DFT results

K2WO4 [C2/m] / the RPA on the volume (on r2SCAN's orbitals) / volume by the RPA 18.07 Å³ per atom; vs measured: volume 18.36 Å³/atom (diffraction)
orthorhombic PbAg2GeS4 [No. 40] / the RPA on the volume (on r2SCAN's orbitals) / volume by the RPA 22.13 Å³ per atom
orthorhombic lanthanum magnesium silicide LaMgSi2 [No. 65] / the RPA on the volume (on r2SCAN's orbitals) / volume by the RPA 21.30 Å³ per atom